Calculated properties

Formula	Space group	System	lab value	Method	Remark	Result
cubic V3PtN	Pm-3m, No. 221	-	-	PBEsol+DMFT	-	γ 16.545 mJ/(mol K²)
trigonal BaPdPtO6	P312, No. 149	-	-	r2SCAN	-	heat capacity at constant volume (50 K) 36.9 J/(mol K); heat capacity at constant volume (100 K) 75.6 J/(mol K); heat capacity at constant volume (200 K) 135.9 J/(mol K); heat capacity at constant volume (298 K) 171.0 J/(mol K); heat capacity at constant volume (600 K) 207.9 J/(mol K); heat capacity at constant volume (1000 K) 218.7 J/(mol K)
cubic CaLaMgAg	F-43m, No. 216	-	-	r2SCAN	-	E_hull 59 meV per atom; cohesive energy per atom 2.81 eV/atom; N(EF) 0.64 per eV per atom; band value of the electronic specific heat coefficient 6.00 mJ/(mol K²); density 4.52 g/cm³
triclinic MnGa2Te3S	P1, No. 1	-	-	r2SCAN+rVV10	-	heat capacity at constant volume (50 K) 67.2 J/(mol K); heat capacity at constant volume (100 K) 119.0 J/(mol K); heat capacity at constant volume (200 K) 155.4 J/(mol K); heat capacity at constant volume (298 K) 165.2 J/(mol K); heat capacity at constant volume (600 K) 172.2 J/(mol K); heat capacity at constant volume (1000 K) 173.6 J/(mol K)
Na2CrH2F8	C2/m	-	-	r2SCAN+U	-	phonon contribution to the entropy (T = 50 K) 22 J/(mol K); phonon contribution to the entropy (T = 100 K) 81 J/(mol K); phonon contribution to the entropy (T = 200 K) 196 J/(mol K); phonon contribution to the entropy (T = 298 K) 285 J/(mol K); phonon contribution to the entropy (T = 600 K) 472 J/(mol K); phonon contribution to the entropy (T = 1000 K) 623 J/(mol K)
Y3TiCo8	R3m	-	-	PBEsol+DMFT	-	γ 51.88 mJ/(mol K²)
hexagonal Hf3Co2Au3	P-62m, No. 189	-	-	PBEsol+DMFT	-	γ 13.424 mJ/(mol K²)
tetragonal Lu2FeGaC	P4/mmm, No. 123	-	-	PBEsol+DMFT	-	γ 11.390 mJ/(mol K²)
orthorhombic In6PAs4Sb	Pmm2, No. 25	-	-	PBEsol	-	lowest ω_opt(Γ) (< 0 if imaginary) 29.08 cm-1; mean coefficient of linear thermal expansion at room temperature 3.899 ×10⁻⁶ K⁻¹; mean Gruneisen parameter ⟨γ⟩ (300 K) 0.467; heat capacity at constant pressure (300 K) 284.8 J/(mol K); S at 298.15 K 478.3 J/(mol K)
Sc6Zr2O	C2/m	-	-	r2SCAN	-	E_hull 59 meV per atom; cohesive energy per atom 4.93 eV/atom; N(EF) 1.09 per eV per atom; band value of the electronic specific heat coefficient 23.13 mJ/(mol K²); density 4.05 g/cm³
orthorhombic CaHfNi2Al4	Amm2, No. 38	-	-	r2SCAN	-	E_hull 61 meV per atom; cohesive energy per atom 4.53 eV/atom; N(EF) 0.45 per eV per atom; band value of the electronic specific heat coefficient 8.40 mJ/(mol K²); density 5.58 g/cm³; spin-orbit-corrected formation energy per atom -0.516 eV/atom
orthorhombic GdCoAl4	Pmma, No. 51	-	-	r2SCAN+DMFT at 600 K with a fixed double counting	-	magnetic-ion contribution to the states at the poorer edge of the DMFT gap (0 if there is no gap or a wide band sets it) 0.00 %; electronic heat capacity coefficient by DMFT 4.56 mJ/(mol K²)
hexagonal LuCo6Ge6	P6/mmm, No. 191	-	-	r2SCAN	-	E_hull 54 meV per atom; cohesive energy per atom 4.51 eV/atom; N(EF) 0.24 per eV per atom; band value of the electronic specific heat coefficient 7.4 mJ/(mol K²); density 9.39 g/cm³
chalcopyrite LiInTe2	I-42d	-	-	a learned potential, harmonic, on a structure that the potential relaxed and DFT didn't	-	MLIP ratio of the top to the bottom of the first phonon gap (1 if gapless) 1.23; zero-point energy from a machine-learned potential 29.5 meV per atom; harmonic lattice entropy at 298 K from ML force field phonons 159.2 J/(mol K)
anti-CdI2-type Ta2C	-	-	volume 13.77 Å³/atom (293 K, diffraction), density 15.1 g/cm³ (298 K), heat capacity 60.95 J/(mol K) (298.15 K)	r2SCAN	-	volume V at room temperature 13.89 A^3/atom; ρ(300 K) 14.91 g/cm³; bulk modulus K0 in the static approximation 272 GPa; B(0 K) 269 GPa; B(300 K) 266 GPa; heat capacity Cp at room temperature 60.3 J/(mol K)
orthorhombic Sr2CuS3	Immm, No. 71	on the lattice of Ba2CuS3	-	PBEsol+DMFT	-	γ 1.884 mJ/(mol K²)
monoclinic NiV2S6	C2/m, No. 12	-	-	PBEsol+DMFT	-	γ 20.871 mJ/(mol K²)
trigonal MgLaNi2Ga2	P-3m1, No. 164	+2.4% biaxial strain in the (0001) plane, other dimensions held	-	PBEsol+DMFT	-	γ 9.402 mJ/(mol K²)
tetragonal Hf8Pd3Cu	P4/mmm, No. 123	-	-	r2SCAN	-	E_hull 4 meV per atom; cohesive energy per atom 6.01 eV/atom; N(EF) 0.59 per eV per atom; band value of the electronic specific heat coefficient 16.7 mJ/(mol K²); density 13.11 g/cm³; spin-orbit-corrected formation energy per atom -0.421 eV/atom
tetragonal Ti2FePd9	P4/mmm, No. 123	-	-	r2SCAN	-	E_hull 0.0 meV per atom; cohesive energy per atom 4.75 eV/atom; N(EF) 0.26 per eV per atom; band value of the electronic specific heat coefficient 7.2 mJ/(mol K²); density 10.48 g/cm³
hexagonal Co2Sn3	P6_3/mmc, No. 194	-	-	PBEsol+DMFT	-	γ 11.055 mJ/(mol K²)
monoclinic RuO2	C2/m, No. 12	-	RuO2 (P42/mnm): Sommerfeld coefficient 5.13 mJ/(mol K²) (from 1.1 to 10 K, from the heat capacity, on a single crystal)	PBEsol+DMFT	-	γ 7.155 mJ/(mol K²)
rhombohedral RhSe	R3m, No. 160	-	-	r2SCAN	-	E_hull 58 meV per atom; cohesive energy per atom 4.36 eV/atom; N(EF) 0.47 per eV per atom; band value of the electronic specific heat coefficient 2.20 mJ/(mol K²); density 8.43 g/cm³
HfTiTa2Cr2	C2/m	-	-	PBEsol+DMFT	-	γ 16.632 mJ/(mol K²)
LaRh3Ge2	P6/mmm	-	-	r2SCAN	-	E_hull 21 meV per atom; cohesive energy per atom 5.56 eV/atom; N(EF) 0.25 per eV per atom; band value of the electronic specific heat coefficient 3.60 mJ/(mol K²); density 9.38 g/cm³
rhombohedral Ti4Co7Sn6	R-3m, No. 166	-	-	r2SCAN	-	E_hull 258 meV per atom; cohesive energy per atom 4.27 eV/atom; N(EF) 0.44 per eV per atom; band value of the electronic specific heat coefficient 17.7 mJ/(mol K²); density 8.04 g/cm³; spin-orbit-corrected formation energy per atom -0.072 eV/atom
amorphous C52Si24N14O10 (mass density 2.413 g cm⁻³)	-	-	-	r2SCAN+rVV10	a learned potential made the glass	vibrational entropy at room temperature 1.137 k_B per atom; zero-point energy per atom 128 meV per atom
Sc4Pd5Au	C2/m	-	-	r2SCAN	-	E_hull 46 meV per atom; cohesive energy per atom 4.87 eV/atom; N(EF) 0.61 per eV per atom; band value of the electronic specific heat coefficient 14.3 mJ/(mol K²); density 8.69 g/cm³; spin-orbit-corrected formation energy per atom -0.868 eV/atom
beta-Ga2Se3	-	-	linear thermal expansion coefficient 8.9 10⁻⁶/K (monoclinic); Ga2Se3 (cubic zinc blende with disordered cation vacancies, F-43m): heat capacity 120.6 J/(mol K) (powder, 298 K, Tian-Calvet and relaxation calorimetry); Ga2Se3 (α, F-43m): standard entropy 180 J/(mol K) (298 K)	r2SCAN	-	lowest ω_opt(Γ) (< 0 if imaginary) 51.26 cm-1; mean coefficient of linear thermal expansion at room temperature 9.966 ×10⁻⁶ K⁻¹; mean Gruneisen parameter ⟨γ⟩ (300 K) 0.640; heat capacity at constant pressure (300 K) 118.20 J/(mol K); S at 298.15 K 180.40 J/(mol K)
orthorhombic TiMoCu2	Imm2, No. 44	on the lattice of TiMoAl2	-	PBEsol+DMFT	-	γ 16.000 mJ/(mol K²)
monoclinic Zr2TiNi4Sb4	Pm, No. 6	-	-	r2SCAN	-	E_hull 134 meV per atom; cohesive energy per atom 4.64 eV/atom; N(EF) 0.40 per eV per atom; band value of the electronic specific heat coefficient 10.2 mJ/(mol K²); density 7.87 g/cm³; spin-orbit-corrected formation energy per atom -0.561 eV/atom
monoclinic Ca2PtSi2	C2/m, No. 12	-	-	r2SCAN	-	E_hull 100 meV per atom; cohesive energy per atom 4.62 eV/atom; N(EF) 0.39 per eV per atom; band value of the electronic specific heat coefficient 4.60 mJ/(mol K²); density 5.28 g/cm³; spin-orbit-corrected formation energy per atom -0.777 eV/atom